DFT results

Crystal, Symmetry, System, measured, Functional, Vacuum work function [eV]
CoNiBe2, #123, "(110)-oriented surface, spin-unpolarized", -, DFT-r2SCAN, 5.05
Pt2NiGe, Fmmm, "(001) surface, ending in Pt2Ni2 over Ge", -, DFT-r2SCAN, 5.12
MgSc3Zn, Cmcm, "(001) surface, 9.4 Å film", -, EV93, 3.21
Ta4Fe4Si7, #139, (100)-oriented surface, -, DFT-r2SCAN, 4.93
La4AlSi3, #25, "(001)-oriented surface, La-terminated, with Al beneath", -, DFT-r2SCAN, 2.28
GeS, Pmma, "(103) surface, ending in S over Ge", GeS (Pnma): work function = 5.32 eV (photoemission), r²SCAN+rVV10, 5.21
A15 Nb3Ge, -, (221)-oriented surface, -, DFT-r2SCAN, 3.81
Y3SnC, #221, "(111)-oriented surface, C-terminated, with Y3Sn beneath", -, DFT-r2SCAN, 4.11
CoNi2B, #62, (121)-oriented surface, -, DFT-r2SCAN, 4.93
MgVRhIr, #99, "(100)-oriented surface, terminated by half a layer of RhIr, with MgV beneath", -, DFT-r2SCAN, 3.97
Ta3Te2, #139, (001)-oriented surface, -, r²SCAN+D4, 3.71
cubic Laves phase UMn2, -, "(111)-oriented surface, U-terminated, with Mn beneath", -, DFT-r2SCAN, 3.66
Ni5Si, P-62m, "(10-10) surface, 11.0 Å film", -, DFT-HSE06, 4.42
Y3Co2, -, "(0001) film, thickness ~12 Å, Er replacing the outermost Y atoms", -, DFT-PBEsol, 2.54
Sc5Rh4Sn, #123, "(110)-oriented surface, 8.9 Å thick film", -, DFT-HSE06, 3.88
Sc5Ir4Ga, #83, (111)-oriented surface, -, DFT-r2SCAN, 3.50
PbPt2O4, #2, "(10-1)-oriented surface, Pb-terminated, with O beneath", -, DFT-r2SCAN, 4.56
LaCrSb3, #57, "(100)-oriented surface, terminated by 1.5 Sb (out of 2 Sb), with La beneath", -, r²SCAN+rVV10, 5.05
Sr2Pt7ZnP3, #119, (116)-oriented surface, -, DFT-r2SCAN, 4.12
Sr2Pd3Ge, #166, "(0001)-oriented surface, Ge-terminated, with Sr beneath", -, DFT-r2SCAN, 2.60
NaVS2, R3m, "(10-11) surface, ending in S over V", -, DFT-r2SCAN, 5.16
SmBi8, #164, (01-12)-oriented surface, -, r²SCAN+rVV10, 4.19
V2NbTa2C5, #139, "(110)-oriented surface, 8.7 Å thick film", -, optPBE-vdW, 4.01
Y5RuAg4, -, "(101) film, about 10 Å thick, orientation given in the ordered crystal's axes, with zinc in place of the outermost silver", -, DFT-HSE06, 3.40